{"compound": "Mg₆GeO₈", "space_group": "Fm3̄m, no. 225", "system": "(001)-plane biaxial strain: -4.5%", "method": "r2SCAN", "lowest q = 0 optical phonon frequency ν_opt (minus sign if imaginary) [cm-1]": 202.3, "average lattice thermal conductivity at room temperature [W/m-K]": 18.98, "basal-plane (⊥ c) lattice thermal conductivity at room temperature [W/m-K]": 21.40, "κL along the c axis at room temperature [W/m-K]": 14.12, "isotopically pure lattice thermal conductivity κ_pure at room temperature, averaged over x, y and z [W/m-K]": 19.62}
{"compound": "CrF₂", "space_group": "P2₁/c, no. 14", "method": "PBEsol", "Cr spin magnetic moment ms [Bohr magnetons]": 3.00, "lab value": "ordered moment = 3.6 μB (for Cr, give or take 0.2, at 1.9 K, by neutron diffraction, on a powder)"}